crystal  space group  measured  method  mean atomic volume [Å³/atom]
NbReIrGa  F-43m  -  DFT-r2SCAN  15.2
CaIn2  P63/mmc  -  PET-MAD-S 1.6 (machine-learned potential)  27.1
Sb(SO4)F  P-1  -  r²SCAN+rVV10  13.8
K3Ru2Cl9  R3  -  r²SCAN+U  25.4
CI4 (carbon tetraiodide)  I-42m  -  r²SCAN+D4  38.0
Ta2RuAl5  P4/mmm  -  DFT-r2SCAN  15.5
rock-salt lithium chloride  -  volume = 17.00 Å³/atom (diffraction)  DFT-PBE  17.1
Al2PAs  P-4m2  -  DFT-PBE  22.2
Pd2AuCuSn  P3m1  -  DFT-r2SCAN  17.9
MgZnSi  P4/nmm  -  DFT-r2SCAN  17.3
BeO (beryllium oxide)  Fm-3m  BeO (P63mc): volume = 6.90 Å³/atom (diffraction)  DFT-HSE06  5.9
RhIrAl2  P4/mmm  -  MACE-MPA-0 (machine-learned potential)  13.6